Simulation summary

Within HSE06, tetragonal Sc₂MgSi₂ in #127 (remark: doubtful) is found to have a density of states within about 0.2 eV of the Fermi energy of 0.242 states/eV per atom.
Within BEEF-vdW, monoclinic V₃Te₄ in #12 (+4.5% shear, axes [100] and [010]) is found to have a density of states within about 0.2 eV of the Fermi energy of 0.685 states/eV per atom, a spin polarization P close to the Fermi level of 17.38 % and a largest local spin magnetic moment μ_spin of 1.807 μ_B.
orthorhombic Fe₄Co₄PtNi in #38 (-4.5% uniaxial deformation along [001], cell otherwise fixed) was studied in r²SCAN, where its density of states within about 0.2 eV of the Fermi energy equals 0.725 states/eV per atom, its spin polarization P close to the Fermi level equals -68.42 % and its largest local spin magnetic moment μ_spin equals 2.898 μ_B.
Within AM05, GaAl4N2As3 in R3m is found to have a density of states within about 0.2 eV of the Fermi energy of 0.071 states/eV per atom.
Within r²SCAN+SOC, tetragonal W₄Ag in #87 is found to have a density of states within about 0.2 eV of the Fermi energy of 0.694 states/eV per atom.
hexagonal YCo₅ in #191 (+2% axial strain in the [11-20] direction) was studied in r²SCAN+rVV10 (remark: doubtful: the cells may be in different spin or electronic states, so their differences needn't come from the stated change), where its density of states within about 0.2 eV of the Fermi energy equals 0.934 states/eV per atom, its spin polarization P close to the Fermi level equals -70.60 % and its largest local spin magnetic moment μ_spin equals 1.750 μ_B. As measured, unstrained YCo5 (CaCu5 type, P6/mmm) has an ordered moment of 1.72 μB (for Co, 3g site, neutron diffraction).
Fe₂AlB₂ MAB phase (+3.6% uniaxial deformation along [100], cell otherwise fixed) was studied in MS-PBEl, where its density of states within about 0.2 eV of the Fermi energy equals 0.207 states/eV per atom, its spin polarization P close to the Fermi level equals 24.91 %, its largest local spin magnetic moment μ_spin equals 1.515 μ_B, its strain energy Es equals 15.35 meV atom⁻¹ and its uniaxial stress (tension positive) equals 14.77 GPa. In experiments on unstrained Fe2AlB2 (orthorhombic Fe2AlB2 type, Cmmm), the ordered moment is 1 μB (powder, for Fe, magnetometry).
Within LDA, Ir2CuZn5 in I4/mmm (remark: doubtful: the average over energy may be far from the value at the Fermi level itself, and can even change the other way) is found to have a density of states within about 0.2 eV of the Fermi energy of 0.365 states/eV per atom.